Calculated properties

crystal	symmetry	case	method	remark	result	experimental value
Cu1 Ta2 W1	P4/mmm, tetragonal	-	DFT-r2SCAN	-	elastic stiffness constant C13 156.6 GPa; elastic stiffness constant C33 308.7 GPa; elastic stiffness constant C44 55.95 GPa; direction-averaged Drude plasma frequency 4.779 eV; ωp (basal plane) 4.505 eV; intraband plasma energy for polarisation parallel to the c axis 5.286 eV	-
Ca3 O2 Te1	P3̄m1, trigonal	-	DFT-HSE06	-	theoretical Eg^dir 0.64 eV	-
Co8H	P-3m1	-	DFT-r2SCAN	-	theoretical density 8.89 g/cm³; cohesive energy per atom 4.43 eV/atom; total DOS at the Fermi energy 0.72 per eV per atom	-
Ac3 Cu2 Se2	R3̄m, rhombohedral	-	DFT-r2SCAN	-	theoretical density 8.08 g/cm³; cohesive energy per atom 4.65 eV/atom; total DOS at the Fermi energy 0.726 per eV per atom	-
ordered La₂I₀.₅Br₀.₅Cl₂	Cm, monoclinic	-	r2SCAN+rVV10	-	theoretical Eg^dir 0.45 eV	-
O2 Sn1	P3₁21, trigonal	-	DFT-PBE	-	theoretical minimum direct band gap 1.880 eV	O2 Sn1 (P42/mnm): band gap = 3.6 eV (300 K, optical)
B1 N1	Fmm2, orthorhombic	at p = 2 GPa	rev-vdW-DF2	-	a-axis lattice constant 2.510 Å; b lattice parameter 6.306 Å; lattice parameter c 4.338 Å; theoretical density 2.400 g/cm³; average nearest-neighbor distance 1.447 Å; distance from boron to the closest atom in its first coordination shell 1.447 Å	B1 N1 (phase not stated) at ambient pressure: density = 2.25 g/cm³ (ceramic, 0 to 5% porosity)
Ag2 Ni3 Sn2(001) slab	C2/m, monoclinic	5.0 Å thin film	DFT-PBE	doubtful: it includes the strain energy of another functional's geometry	surface formation energy 1.22 J/m^2	-
CuAu-ordered GaInSb2	P-4m2	-	DFT-PBEsol	without LO-TO splitting	ω_max(Γ) 200 cm-1	-
Ag1 Li1 O6 Ta2	R3, rhombohedral	-	r2SCAN+rVV10	-	theoretical density 8.34 g/cm³; energy relative to the most stable decomposition products 29 meV/atom; cohesive energy per atom 6.46 eV/atom	-
Ag1 Bi1 Cl2 O1	Cmcm, orthorhombic	isolated sheet, 1 monolayer	r2SCAN+D3(BJ)	-	cleavage energy 0.95 J/m^2	-
Cl1 Cs1	R3̄m, rhombohedral	-	DFT-PBE	-	V/N 37.4 Å³ per atom	Cl1 Cs1 (Pm-3m): volume = 35.04 Å³/atom (diffraction)
Al2 Ga1 Zr1	I4/mmm, tetragonal	-	DFT-PBEsol	-	ρ(300 K) for 8 nm × 8 nm wire 26.6 μΩ·cm	-
Co1 Li2 P2	P4̄m2, tetragonal	-	DFT-r2SCAN	-	V/N 15.4 Å³ per atom	-
Mn7 O12 W1	Im3̄, cubic	-	DFT-r2SCAN	-	theoretical density 6.24 g/cm³; energy relative to the most stable decomposition products 403 meV/atom; cohesive energy per atom 4.98 eV/atom; total DOS at the Fermi energy 0.16 per eV per atom	-
N1 Ta1	P6₃/mmc, hexagonal	-	DFT-PBEsol	-	V/N 10.6 Å³ per atom	volume = 9.89 Å³/atom (diffraction)
F1 Li4 N1	I4₁/a, tetragonal	-	DFT-HSE06	-	theoretical Eg^dir 3.65 eV; theoretical density 1.77 g/cm³; energy relative to the most stable decomposition products 21 meV/atom	-
Na2 O4 Rb1 V1	Pmn2₁, orthorhombic	-	DFT-r2SCAN	-	magnetic moment 0.00 μ_B/atom	-
Ca1 Ge1 Ni1	Pnma, orthorhombic	-	r2SCAN+rVV10	-	enthalpy of formation -0.55 eV/atom	-
C1 Re2 Si1 Tb1(112) slab	Cmcm, orthorhombic	-	RPBE	-	RPBE ΔE_ads(*H) -0.83 eV	-
Al2 As2 Ga1 Sb1	I4̄m2, tetragonal	-	HSE06@PBE	-	theoretical minimum direct band gap 1.635 eV	-
F2 O1 Pb2	P4₂/nmc, tetragonal	-	r2SCAN+rVV10	-	enthalpy of formation -2.06 eV/atom	-
Pt1 Si1 Y1	Pnma, orthorhombic	-	DFT-r2SCAN	-	V/N 18.6 Å³ per atom	-
Na1 O7 Re2	I4/mmm, tetragonal	-	DFT-r2SCAN	-	enthalpy of formation -1.74 eV/atom	-